DFT results

Q: What does PET-OMat-S (machine-learned potential) give for TiCoAl5 (P4/mmm)?
A: The bulk modulus is 107 GPa.

Task: estimate the r2SCAN+rVV10 with HSE06 band edges result for Sb incorporated on the Se sublattice in orthorhombic GeAsSe (Pnna) (growth conditions giving the lowest defect formation energy).
Answer: defect formation enthalpy with the Fermi energy at midgap 1.05 eV

Q: What does r2SCAN meta-GGA give for monoclinic Mg3Eu2H10 (C2/m)?
A: The 5d orbital population per Eu atom (occupied states) is 1.5, the Eu 5d-band center vs. VBM (occupied states) is -4.81 eV, the 4f orbital population per Eu atom (occupied states) is 7.0, the Eu 4f-band center vs. VBM (occupied states) is -0.26 eV, the 1s orbital population per H atom (occupied states) is 1.4 and the H 1s-band center vs. VBM (occupied states) is -4.88 eV.

Task: estimate the HSE06 + spin-orbit coupling result for holes in orthorhombic ZnAsF7 (Imma).
Answer: (PF/τ)_max (300 K) 8.4 ×10¹⁰ W/(m K² s), (PF/τ)_max (600 K) 17 ×10¹⁰ W/(m K² s) and (PF/τ)_max (900 K) 21 ×10¹⁰ W/(m K² s)

In the lab, Al2SiO5 (Pnnm) shows a formation enthalpy of -2592 kJ/mol (298 K, NIST-JANAF thermochemical tables).
Task: estimate the MS2 result for orthorhombic Al2SiO5 (Pnnm) (remark: doubtful: it includes the strain energy of another functional's geometry).
Answer: ΔHf -3.1 eV/atom

Task: estimate the r2SCAN with HSE06 band edges result for Bi on the Ge site in sillenite-type Bi12GeO20 (growth conditions giving the lowest defect formation energy).
Answer: defect formation enthalpy with the Fermi energy at midgap 0.78 eV

Q: What does r2SCAN meta-GGA give for monoclinic AgMgSr4 (P21/m)?
A: The convex hull distance ΔE_hull is 70 meV per atom, the crystal binding energy relative to isolated atoms is 2.02 eV/atom and the D_calc is 3.23 g/cm3.

Q: What does r2SCAN+rVV10 give for WS2 (P63/mmc)?
A: The monolayer thickness excluding van der Waals radii is 3.12 Å, the relaxation strain of the exfoliated layer is 0.0 %, the centre-to-centre layer separation in the crystal is 6.25 Å and the minimum interatomic separation between neighbouring layers is 3.62 Å.